DFT results

r2SCAN+rVV10 run on Ge1 Na3 S3 [R-3] finished: cell volume per atom = 21.8 Å3/atom
DFT-r2SCAN run on K2SnF6 [P-3m1] finished: cell volume per atom = 15.2 Å3/atom
DFT (LDA) run on Sc3BPb [Pm-3m] finished: cell volume per atom = 19.1 Å3/atom [experimental value: volume = 19.75 Å³/atom (diffraction)]
EAM (force field) run on L12 MgAg₃, biaxially strained by -1.6% in the (001) plane finished: cell volume per atom = 18.1 Å3/atom [experimental value: unstrained MgAg3 (Pm-3m): volume = 17.34 Å³/atom (diffraction)]